Compound; Space group; Case; Functional; Remark; Result
yttrium sulfate; R-3c; -; an estimate of Ce³⁺'s light (PBEsol ΔSCF and a learned potential's force constants); -; "estimated ΔE_Stokes(Ce³⁺) 0.26 eV; estimated spectral width of each of the two luminescence bands of trivalent cerium at 300 K 205 meV"
D03-ordered triiron aluminide; -; [110] axis strained uniaxially by +1.5%; r2SCAN; doubtful: the cells may differ in a second way, such as a distortion that only some of them made, so their differences needn't come from the stated change; tension-positive uniaxial stress -4.437 GPa